{"formula": "V₃PtN", "sg": "Pm3̄m, No. 221", "xc": "DFT (r2SCAN)", "heat of formation [eV atom⁻¹]": -0.89}
{"formula": "CdAu2SnTe2Se2", "sg": "C2", "xc": "r2SCAN+rVV10", "heat of formation [eV atom⁻¹]": -0.21}
{"formula": "CsKBrI", "sg": "R3m, No. 160", "xc": "PET-OMat-S (machine-learned potential)", "heat of formation [eV atom⁻¹]": -1.75}
{"formula": "Sc₄BiTe₂Se", "sg": "I4/mmm, No. 139", "xc": "DFT (r2SCAN)", "heat of formation [eV atom⁻¹]": -1.28}
{"formula": "TiTa₂O₇", "sg": "P1̄, No. 2", "xc": "r2SCAN+rVV10", "heat of formation [eV atom⁻¹]": -3.18}
{"formula": "Pt2Mo-type MoNi₂", "xc": "vdW-DF-cx", "heat of formation [eV atom⁻¹]": -0.12}
{"formula": "V₆AlSb", "sg": "Pm3̄, No. 200", "xc": "DFT (r2SCAN)", "heat of formation [eV atom⁻¹]": -0.22}
{"formula": "ScGaHfO5", "sg": "P-1", "xc": "DFT (r2SCAN)", "heat of formation [eV atom⁻¹]": -3.22}
{"formula": "TiRu₃B₂", "sg": "Cmc2₁, No. 36", "xc": "DFT (r2SCAN)", "heat of formation [eV atom⁻¹]": -0.58}
{"formula": "IrAgS₄", "sg": "P2/m, No. 10", "xc": "r2SCAN+D3(BJ)-ATM+SOC", "heat of formation [eV atom⁻¹]": -0.34}
{"formula": "Ba₂Ag₄InSi₃", "sg": "P4̄m2, No. 115", "xc": "r2SCAN+rVV10+SOC", "heat of formation [eV atom⁻¹]": -0.22}
{"formula": "Cs₂ThCl₆", "sg": "P3̄m1, No. 164", "xc": "r2SCAN+rVV10", "heat of formation [eV atom⁻¹]": -2.56, "experiment": "formation enthalpy -508.7 kcal/mol (298 K, solution calorimetry)"}
{"formula": "Sc3GaInN5", "sg": "Imm2", "xc": "hybrid DFT (HSE06)", "heat of formation [eV atom⁻¹]": -1.16}
{"formula": "BaAg₄Au₈", "sg": "I4/mmm, No. 139", "xc": "DFT (r2SCAN)", "heat of formation [eV atom⁻¹]": -0.20}
{"formula": "InGa₂As₃", "sg": "Pmm2, No. 25", "xc": "revTPSS", "remark": "doubtful: it includes the strain energy of another functional's geometry", "heat of formation [eV atom⁻¹]": -0.24}
{"formula": "LiTlRuBr₆", "sg": "P312, No. 149", "xc": "r2SCAN+rVV10", "heat of formation [eV atom⁻¹]": -0.77}
{"formula": "Rb₆Br₅", "sg": "C2/m, No. 12", "xc": "r2SCAN+rVV10", "heat of formation [eV atom⁻¹]": -1.77}
{"formula": "HfTe", "sg": "R3̄m, No. 166", "xc": "r2SCAN+rVV10", "heat of formation [eV atom⁻¹]": -0.43}
{"formula": "ScPd", "sg": "Pm-3m", "xc": "DFT-PBEsol", "heat of formation [eV atom⁻¹]": -0.89, "experiment": "formation enthalpy -179 kJ/mol"}
{"formula": "Cu₅S₄", "sg": "I4̄2m, No. 121", "xc": "DFT (r2SCAN)", "heat of formation [eV atom⁻¹]": -0.27}
{"formula": "Cs2Ga2P2S9", "sg": "Pmn21", "xc": "r2SCAN+rVV10", "heat of formation [eV atom⁻¹]": -0.86}
{"formula": "NaAlGeSe₄", "sg": "I4̄, No. 82", "xc": "PET-OMAD-S (machine-learned potential)", "heat of formation [eV atom⁻¹]": -0.67}
{"formula": "Rh₂Ir", "sg": "Cmcm, No. 63", "xc": "DFT (r2SCAN)", "heat of formation [eV atom⁻¹]": 0.00}
{"formula": "alpha-quartz SiO₂", "sg": "P3₂21, No. 154", "xc": "DFT-PBEsol", "heat of formation [eV atom⁻¹]": -2.85, "experiment": "formation enthalpy -910.94 kJ/mol (alpha, 298 K)"}
{"formula": "ordered Mg₀.₅Hg₀.₅S", "sg": "R3̄m, No. 166", "xc": "DFT-PBEsol", "heat of formation [eV atom⁻¹]": -0.75}
{"formula": "NiV₂O₆", "sg": "C2/m, No. 12", "xc": "r2SCAN+U", "heat of formation [eV atom⁻¹]": -2.10}
{"formula": "CsRbKAt₃", "sg": "C2/m, No. 12", "xc": "N12", "heat of formation [eV atom⁻¹]": -1.43}
{"formula": "Sc₄Au₄Cu₃Ag", "sg": "I4mm, No. 107", "xc": "DFT (r2SCAN)", "heat of formation [eV atom⁻¹]": -0.59}
{"formula": "FeBi₃O₇", "sg": "C222₁, No. 20", "xc": "AM05", "remark": "not the ground state", "heat of formation [eV atom⁻¹]": -1.22}
{"formula": "Ta₃NbW₂Co₂", "sg": "Pmm2, No. 25", "xc": "hybrid DFT (HSE06)", "remark": "doubtful: a missing or small moment may come from starting with too little spin, or none", "heat of formation [eV atom⁻¹]": 0.10}
{"formula": "Zn₇NiO₈", "sg": "R3m, No. 160", "xc": "r2SCAN+U", "heat of formation [eV atom⁻¹]": -1.60}
{"formula": "RbAuI₂", "sg": "P6₃/mmc, No. 194", "xc": "optB86b-vdW", "heat of formation [eV atom⁻¹]": -0.90}